formula, symmetry, system, functional, energy above the Pourbaix hull at pH = 7 and E = 1.23 V [eV atom⁻¹], "fraction of non-O, non-H atoms dissolved or released as gas at pH 7 and 1.23 V [%]", "V(O-containing solid products)/V(parent) at pH 7, E = 1.23 V"
LuYPtAg, "F-43m, no. 216", pH: 7, "a Pourbaix diagram (r²SCAN, with tabulated energies of ions and oxides)", 4.48, 50, 0.8